Calculated properties

rigid-ion Morse (force field) predicts that Al4GeO8 (#12) has a volume of 9.6 Å³ per atom.
r2SCAN+rVV10 gives PtVSe4 (#8) a bulk modulus of 41 GPa.
r2SCAN gives Y5NiCu4 (#123) a reflectance (450 nm) of 35 %, a reflectance (550 nm) of 39 %, a reflectance (633 nm) of 48 % and a reflectance (650 nm) of 51 %.
WC gives NaSe2F2 (#12) a theoretical band gap of 0.00 eV.
HSE06 gives NiPtBi3 (#11) (-1.5% axial strain in the [001] direction) a density of states within about 0.2 eV of the Fermi level of 0.428 states/eV per atom, an energy relative to the unstrained cell of 0.104 meV/atom and a uniaxial stress, positive in tension of -0.402 GPa.
r2SCAN gives Sc3PtGa2Al3 (#189) a volume of 17.6 Å³ per atom.
r2SCAN gives La12Co2Ir5 (#12) an electrons per atom (filled shells, La 5d) of 2.2, a band centre from the Fermi level (filled shells, La 5d) of -2.01 eV, an electrons per atom (filled shells, La 4f) of 0.2, a band centre from the Fermi level (filled shells, La 4f) of -1.94 eV, an electrons per atom (filled shells, Co 3d) of 8.0 and a band centre from the Fermi level (filled shells, Co 3d) of -1.60 eV.
r2SCAN gives UV2Al20 (Fd-3m) a sizes of spin moments (with spin-orbit coupling, U) of 2.02 μB.
r2SCAN with spin–orbit coupling gives Cu3TaTeSe2S (#8) a undoped Seebeck coefficient (best conducting, 900 K) of 256 μV/K, a undoped Seebeck coefficient (second, 900 K) of 162 μV/K and a undoped Seebeck coefficient (third, 900 K) of 255 μV/K.
r2SCAN gives Na4Pu3SbS8 (R-3m) a sizes of spin moments (with spin-orbit coupling, Pu) of 4.56 μB and a net spin moment (with spin-orbit coupling) of 14.55 μB per formula unit.
r2SCAN gives La2Pd9Sb3 (Cmcm) an electrons per atom (filled shells, Sb 5s) of 1.5, a band centre from the Fermi level (filled shells, Sb 5s) of -10.38 eV, an electrons per atom (filled shells, Sb 5p) of 3.4 and a band centre from the Fermi level (filled shells, Sb 5p) of -4.06 eV.
SOGGA gives Zn2TaN3 (#36) a volume of 12.4 Å³ per atom.
r2SCAN gives TaPt8Zn2 (C2/m) an interband ε2 (3 eV) of 20 and an interband ε2 (5 eV) of 7.0.
r2SCAN shifted to the HSE06 gap gives K2BiIO6 (#225) a direct absorption at 589 nm of 0.00 per μm and an efficiency of an ideal solar cell 0.5 μm thick by direct absorption of 0.8 %.
PBEsol gives Hf2V2FeRuNi2 (#25) ((1,1) superlattice) a formation energy of -0.27 eV per atom.
HSE06 gives V_{Cd} in MgCd2Se2S (#36) (remark: further charges may be stable) a transition level above valence band (+2/0) of 0.86 eV, a transition level below conduction band (+2/0) of 1.60 eV, a transition level above valence band (0/-2) of 1.13 eV and a transition level below conduction band (0/-2) of 1.33 eV.
r2SCAN+U predicts that Ba8Mn8O21 (#6) has a formation energy of -2.56 eV per atom.
HSE06 gives CsCoCrCl6 (C2) a sizes of the largest moments within atomic spheres (Cr) of 2.77 μB and a sizes of the largest moments within atomic spheres (Co) of 2.68 μB.
PBEsol gives Ca3N2 (P-3m1) (-2.4% biaxial strain in the (10-10) plane) (remark: without LO-TO splitting) a highest zone-center phonon of 421 cm⁻¹.
r2SCAN with hybrid band edges predicts that the 4H-SiC/Hf0.9Y0.1O1.19N0.51 interface (remark: a learned potential made the glass; this method failed a lab check: barrier for electrons) has an electron barrier of 0.08 eV.
PBE0 predicts that zinc-blende GaSb (F-43m) (on the r2SCAN+rVV10 structure) has a theoretical least direct gap of 1.42 eV. Measurements on GaSb (F-43m) find a band gap of 0.7 eV (zincblende, 300 K).
r2SCAN predicts that La4Rh2Au (#122) has an electrons per atom (filled shells, Au 5d) of 9.5 and a band centre from the Fermi level (filled shells, Au 5d) of -5.29 eV.
r2SCAN+rVV10 predicts that P63/mmc AuSn(10-10) on C2/c CaAl4O7(100) (remark: this method failed a lab check: work of separation) has a work of separation of 0.651 J/m².
r2SCAN+rVV10 gives Fm-3m NdS(100) on a F-43m BN(100) substrate (remark: this method failed a lab check: work of separation) a work of separation of 2.51 J/m².
r2SCAN gives CaCuAu (#187) a plasma frequency of 5.90 eV, a rms Fermi velocity of 9.01 ×10⁵ m/s, a resistivity times mean free path of 13.1 ×10⁻¹⁶ Ω m², a lowest plasma frequency of 4.75 eV, a highest plasma frequency of 6.39 eV and a resistivity times mean free path along best axis of 11.2 ×10⁻¹⁶ Ω m².
MS0 gives Nb3Mo3Ni2 (#99) a formation energy of 0.06 eV per atom.
HSE06 with spin–orbit coupling predicts that electrons in HfRh3B (#221) has a Seebeck coefficient at 300 K (doping 1e+19 per cm³) of -148 μV/K and a Seebeck coefficient at 300 K (doping 1e+20 per cm³) of -51 μV/K.
r2SCAN+rVV10 gives CsMnAs (#129) a gap slope with pressure of -133 meV/GPa, a theoretical gap slope with log volume of 3.12 eV, a theoretical least direct gap slope with log volume of 3.18 eV, a log moment slope with log volume of 0.13 and a hydrostatic bulk modulus of 23.5 GPa.
r2SCAN+D3(BJ) gives a neutral Nb vacancy in ZrNbTe4 (C2/m) (36-atom cell) a mean outward shift of the defect site's first shell of neighbours of 0.008 Å and a largest shift of a host atom of 0.138 Å.
r2SCAN+rVV10 gives TaPtS5 (Cmcm) a permittivity at 633 nm (ε1) of 7.4 and a permittivity at 633 nm (ε2) of 7.5.
PET-OMat-S (machine-learned potential) predicts that Zr2VRh (#123) has a bulk modulus of 114 GPa.
r2SCAN gives RhGaGe2 (#63) a mean interband ε2 from 800 to 2500 nm of 29.